{"compound": "iridium", "system": "+3% biaxial strain parallel to (001), zero out-of-plane strain", "method": "GGA-PBEsol", "electronic density of states near the Fermi level (within about 0.2 eV) [states/eV per atom]": 0.999, "Fermi velocity averaged over the Fermi surface [10⁵ m/s]": 7.319, "unscreened plasma energy averaged over polarisation directions [eV]": 10.15, "intraband plasma energy for polarisation parallel to the basal plane [eV]": 10.21, "c-axis Drude plasma frequency [eV]": 10.03, "directionally averaged resistivity–mean free path product [10⁻¹⁶ Ω m²]": 3.802, "measured": "Ir (Fm-3m): product of resistivity and mean free path = 3.8 10⁻¹⁶ Ω m² (film, 295 K, by Fuchs' model, Fuchs-Sondheimer fit of resistivity against thickness)"}